L12 GaFe₃ by DFT (PBEsol) => mean atomic volume 11.6 Å³/atom [measured: volume = 12.45 Å³/atom (diffraction)]
BaMgZn2In2 in P-3m1 by r2SCAN meta-GGA => mean atomic volume 25.4 Å³/atom
monoclinic Bi₃Ga₃Cd₃SeS₂ in Cm by BEEF-vdW => mean atomic volume 31.2 Å³/atom
Ca2LuRuO6 in P21/c by r2SCAN meta-GGA => mean atomic volume 12.4 Å³/atom
orthorhombic In₂Co₃B₂ in Cmmm by MACE-MPA-0 (machine-learned potential) => mean atomic volume 11.8 Å³/atom
orthorhombic Nb₃Ta₃S₄ in Amm2 by r²SCAN+rVV10+SOC => mean atomic volume 17.6 Å³/atom
triclinic PuCsHCl₆ in P1 by r²SCAN+U => mean atomic volume 33.5 Å³/atom
tetragonal AuPd₉Nb₂ in P4/mmm by r2SCAN meta-GGA => mean atomic volume 15.4 Å³/atom